Simulation summary

Task: estimate the a learned potential, which relaxed it where DFT didn't result for tetragonal Lu$_3$ScPb$_2$Te$_2$ (P4/mmm).
Answer: equilibrium volume predicted by a machine-learned interatomic potential 27.21 Å³ per atom, formation energy after relaxation with a machine-learned potential only -0.966 eV atom⁻¹ and energy above the convex hull after relaxation with a machine-learned potential alone 41 meV/atom

Task: estimate the r2SCAN result for Cs2Mo2O7 (C2/c).
Answer: heat of formation -2.24 eV atom⁻¹
When Cs2Mo2O7 (alpha, monoclinic, P21/c) is measured, the formation enthalpy is -2302 kJ/mol (powder, 298.15 K, solution calorimetry).

Task: estimate the PBE result for Ca3Ir4Si4 (I-43m).
Answer: B$_0$ 133 GPa

Q: What does r2SCAN give for tetragonal copper(I) tetraiodomercurate(II) (Cu$_2$HgI$_4$) (I-4)?
A: The V/N is 33.6 Å³ per atom.
In the lab, Cu2HgI4 (I-42m) shows a volume of 32.45 Å³/atom (diffraction).

Task: estimate the PBEsol result for rhombohedral InBNSb (R3m).
Answer: lowest ω$_{opt}$(Γ) (< 0 if imaginary) 79.94 cm^-1

Task: estimate the GFN1-xTB (tight binding) result for trigonal PtNbS$_2$Se$_2$ (P3m1) (remark: doubtful: it relaxed to a cell whose proportions differ from the given one's by over 8%).
Answer: V/N 15.8 Å³ per atom

Q: What does HSE06 give for full-Heusler Na$_2$TlSb?
A: The V/N is 27.0 Å³ per atom.

Task: estimate the PBEsol result for trigonal Nb$_4$Ru$_2$CN (P-3m1).
Answer: heat of formation -0.50 eV atom⁻¹

Task: estimate the PBEsol result for tetragonal beryllium oxide (BeO) (P4$_2$/mnm).
Answer: lowest ω$_{opt}$(Γ) (< 0 if imaginary) 180.9 cm^-1, average κ$_L$ at room temperature 212.2 W/(m K), phonon thermal conductivity perpendicular to the c-axis at room temperature 167.6 W/(m K), c-axis component of the lattice thermal conductivity tensor at room temperature 301.4 W/(m K) and average κ$_L$ at room temperature (isotopically pure) 214.2 W/(m K)
In the lab, BeO (P63mc) shows a thermal conductivity of 2.5 W/(cm K) (approximate). In the lab, BeO (bromellite, P63mc) shows a thermal conductivity of 370 W/(m K) (in the basal plane). In the lab, BeO (wurtzite, P63mc) shows a thermal conductivity of 260 W/(m K).

Task: estimate the r2SCAN result for zinc blende cobalt(II) oxide.
Answer: largest principal effective mass of holes 3.32 mₑ, energy separation between the highest and second-highest valence bands at the VBM k-point 0.25 eV, closest approach in energy of the next band to the lowest conduction band in the vicinity of the CBM 0.54 eV and closest approach in energy of the top valence band to the next lower band around the VBM 0.12 eV

Task: estimate the r2SCAN+rVV10 result for triclinic CsI$_3$Br$_3$ (P1).
Answer: net spin moment 0.00 Bohr magnetons per atom

Q: What does r2SCAN+rVV10 give for CsCuCl3 (Pm-3m)?
A: The G is 24 GPa and the modulus of elasticity in tension is 62 GPa.

Q: What does vdW-DF2 give for the (001) face of tetragonal lanthanum niobate (LaNbO$_4$) (I4$_1$/a) (8.6 Å film)?
A: The calculated minimum direct band gap is 3.663 eV.
When bulk LaNbO4 (monoclinic fergusonite, C2/c) is measured, the band gap is 4.35 eV (powder, UV-vis diffuse reflectance).

Task: estimate the r2SCAN+rVV10 result for Li3Br3(ClO2)2 (P2).
Answer: static ε$_r$ 6.0

Task: estimate the HSE06 result for tetragonal PbVO$_4$ (I4$_1$/amd).
Answer: calculated energy gap 0.00 eV

Q: What does r2SCAN give for rhombohedral RbNbS$_2$ (R3m)?
A: The heat of formation is -1.34 eV atom⁻¹.